Calculated properties

Q: What does DFT (r2SCAN) give for monoclinic NaFeSe2 (space group #15)?
A: The CBM effective mass is 5.10 m_0.

Task: estimate the vdW-DF result for orthorhombic BaAgAlGa2 (space group #44) (remark: doubtful: it includes the strain energy of another functional's geometry).
Answer: ΔEf -0.4 eV per atom

Task: estimate the r²SCAN+rVV10 result for triclinic HFeO2 (space group #1).
Answer: unit-cell parameter a 3.080 Å, b-axis lattice constant 3.815 Å and c lattice constant 6.383 Å

Task: estimate the r²SCAN + SOC result for holes in SnN2S2 (space group C2/m).
Answer: Seebeck coefficient S at T = 600 K and doping concentration 1e+18 cm⁻³ 757 μV/K, Seebeck coefficient S at T = 600 K and doping concentration 1e+19 cm⁻³ 559 μV/K, Seebeck coefficient S at T = 600 K and doping concentration 1e+20 cm⁻³ 361 μV/K and Seebeck coefficient S at T = 600 K and doping concentration 1e+21 cm⁻³ 164 μV/K

Q: What does DFT (r2SCAN) give for tetragonal Ba2SrPd2 (space group #127) (remark: metallic, and in good metals electrons carry most of the heat)?
A: The bulk-to-shear modulus ratio is 1.97, the longitudinal wave velocity is 2.95 km/s, the S-wave velocity VS is 1.62 km/s, the average elastic wave velocity vm is 1.81 km/s, the Debye temperature is 168 K and the minimum phonon thermal conductivity is 0.33 W/(m K).

Task: estimate the DFT (r2SCAN) result for tetragonal Ca2ScRh5Si2 (space group #127).
Answer: real part of the dielectric constant at a wavelength of 633 nm -2.1 and Im(ε) at 633 nm 14

Task: estimate the r²SCAN+U result for rhombohedral NiMn(PO4)2 (space group #146).
Answer: Nv at 300 K 1.1e+21 cm^-3, energy separation to the next valence band of the same spin 0.00 eV and energy spacing ΔE between the α- and β-spin valence-band tops 0.05 eV

Task: estimate the r²SCAN+rVV10 result for the orthorhombic ordered K1.5Na0.5MgSiO4 (012) surface (space group #29).
Answer: surface energy σ 0.9 J m⁻²

Q: What does r²SCAN+U give for monoclinic NaNiO2 (sodium nickel dioxide) (space group #15)?
A: The atomic volume is 10 A^3/atom.
When NaNiO2 (C2/m) is measured, the volume is 9.98 Å³/atom (diffraction).

Q: What does SevenNet-l3i5 (machine-learned potential) give for trigonal MgAs2O6 (space group #162) (-0.8% uniaxial strain along [11-20])?
A: The lowest Γ-point phonon frequency excluding acoustic modes (imaginary reported as negative) is 168.4 cm-1.

Q: What does DFT (r2SCAN) give for the (012) surface of Ni2Ru (space group Immm)?
A: The work function is 5.0 eV.

Task: estimate the DFT (r2SCAN) result for cubic Ba4Au (space group #221).
Answer: lowest Γ-point phonon frequency excluding acoustic modes (imaginary reported as negative) 35.02 cm-1

Q: What does DFT (r2SCAN) give for orthorhombic YFe (space group #63)?
A: The DOS at the Fermi level is 0.75 per eV per atom.

Q: What does DFT (r2SCAN) give for monoclinic NaPrP2S6 (space group #14)?
A: The electric field gradient (EFG) Vzz at sodium nuclei is 0.38 ×10²¹ V/m², the Na quadrupolar asymmetry parameter ηQ is 0.74, the unsigned quadrupole coupling constant (QCC) of Na is 0.967 MHz and the highest Na NQR frequency is 0.525 MHz.

Q: What does r²SCAN + SOC give for orthorhombic ordered Ba1.5Sr0.5Sn (space group #72) (remark: The undoped crystal's own electrons and holes change the coefficient by 10 μV/K or more up to 10¹⁸ per cm³ at 300 K, up to 10¹⁹ at 600 K and up to 10²⁰ at 900 K, and the second set's often at heavier doping and lower temperature too. Those values hang on the gap, and on giving electrons and holes the same relaxation time. r2SCAN usually makes a gap too narrow)?
A: The σ/τ at zero doping and T = 300 K is 0.051 ×10¹⁸ per Ω m s, the σ/τ at zero doping and T = 600 K is 0.61 ×10¹⁸ per Ω m s and the σ/τ at zero doping and T = 900 K is 2.1 ×10¹⁸ per Ω m s.

Q: What does DFT (r2SCAN) give for monoclinic Sc2MgSn3 (space group #15)?
A: The ⟨q_Bader⟩(Sc) is 1.39 e, the ⟨q_Bader⟩(Mg) is 1.47 e and the ⟨q_Bader⟩(Sn) is -1.42 e.

Q: What does r²SCAN with HSE06 band edges give for La on Ba's site in Ba3V2O8 (space group R-3m) (site 6c at 0 0 0.21) (remark: further charges may be stable)?
A: The unpaired-spin count for q = +1 is 0.00 and the unpaired-spin count for q = 0 is 1.

Q: What does DFT (r2SCAN) give for MgIn2SiN4 (space group Pmn21)?
A: The volumetric mass density is 5.42 g/cc, the energy above the lowest-energy combination of other phases is 29 meV atom⁻¹ and the cohesive energy of the solid is 4.50 eV per atom.

Q: What does PET-OMat-S (machine-learned potential) give for AgCu8 (space group I4/mmm)?
A: The ΔEf is 0.0 eV per atom.

Q: What does hybrid DFT (HSE06) give for trigonal MgPb3Sn2Se6 (space group #156) (+2% uniaxial strain along [11-20], other dimensions held)?
A: The calculated band gap is 0.4 eV.

Task: estimate the DFT (r2SCAN) result for rhombohedral BaAgAu2 (space group #166).
Answer: Im ε_inter at ħω = 3 eV 8.0 and Im ε_inter at ħω = 5 eV 5.5

Q: What does r²SCAN+rVV10 give for C8H17N5O5Zn (space group C2)?
A: The energy above the ground-state hull is 160 meV atom⁻¹, the cohesive energy of the solid is 4.36 eV per atom and the volumetric mass density is 1.81 g/cc.

Q: What does DFT (r2SCAN) give for diffusion of interstitial manganese in 4H-carborundum (q = +2, unpaired electrons: 5) (remark: this method missed its lab check)?
A: The hopping barrier within the (0 0 1) plane is 2.34 eV.

Q: What does DFT (r2SCAN) give for hexagonal La2Ag6Zn3 (space group #189)?
A: The Im ε_inter at ħω = 0.5 eV is 94, the Im ε_inter at ħω = 0.75 eV is 51, the Im ε_inter at ħω = 1 eV is 52, the Im ε_inter at ħω = 1.25 eV is 34, the Im ε_inter at ħω = 1.5 eV is 24 and the Im ε_inter at ħω = 2 eV is 13.